Calculated properties

[r2SCAN+rVV10 shifted to the HSE06 gap] C10H8MnN14 in P-1: refractive index at 589 nm (at 28° from b) = 1.64, refractive index at 589 nm (at 22° from c) = 1.96, refractive index at 589 nm (at 16° from a) = 2.18
[r2SCAN+rVV10] monoclinic Pb₃Na₂Cl₈ in C2/m, monoclinic: hole mass (at 18° from a) = 2.5 m_e, hole mass (along b) = 8.1 m_e, hole mass (at 18° from the normal to the ab plane) = 13 m_e
[r2SCAN] triclinic CuAg₂AsO₄ in P1, triclinic, excess electron self-trapped as a small polaron (remark: no self-trapped carrier was found): trapping energy = 0.00 eV
[r2SCAN+rVV10] monoclinic Sb₄O₆I in C2/m, monoclinic: nearest neighbours (Sb–O) = 1.95 Å, nearest neighbours (Sb–I) = 3.22 Å
[r2SCAN] Y4Fe4Al in C2/m: magnetic moment = 0.00 μB per atom
[r2SCAN] rhombohedral LiTi₂As₃O₁₂ in R3̄c, rhombohedral: electron density of states mass = 3.8 m_e, effective density of conduction states at 300 K = 1.9e+20 per cm³, distance to the next conduction band = 0.16 eV, hole mass = 2.3 m_e, hole density of states mass = 2.6 m_e, effective density of valence states at 300 K = 1.1e+20 per cm³
[r2SCAN] CrB-type YGe in Cmcm: density = 5.90 g/cm³, energy above competing phases = -36 meV/atom, cohesive energy = 4.98 eV/atom, states at Fermi level = 0.44 per eV per atom
[r2SCAN] Sc2Sb in P4/nmm: states at Fermi level with spin-orbit coupling = 0.62 per eV per atom
[B3LYP] zero-dimensional perovskite tetracesium lead hexabromide (remark: without LO-TO splitting): highest zone-center phonon = 115 cm⁻¹; vs experimental value: Cs4PbBr6 (R-3c): highest zone-centre phonon = 126 cm⁻¹ (film, Raman spectroscopy)
[PET-OMat-S (machine-learned potential)] orthorhombic Pt₃NiTa₆ in Amm2, orthorhombic, (100) plane strained biaxially by +0.75%: lowest optical phonon at the zone centre (negative if imaginary) = 45.45 cm⁻¹
[r2SCAN] monoclinic Pt₂Pd₃Sc₄ in C2/m, monoclinic: elastic constant (C11) = 173 GPa, elastic constant (C12) = 123 GPa, elastic constant (C13) = 102 GPa, elastic constant (C22) = 180 GPa, elastic constant (C23) = 100 GPa, elastic constant (C33) = 179 GPa
[r2SCAN+rVV10] rhombohedral ordered Sn₀.₅Ge₀.₅Te in R3m, rhombohedral: bulk over shear modulus = 1.75, longitudinal sound speed = 2.83 km/s, transverse sound speed = 1.61 km/s, mean sound speed = 1.79 km/s, Debye temperature = 169 K, minimum lattice thermal conductivity = 0.34 W/(m K)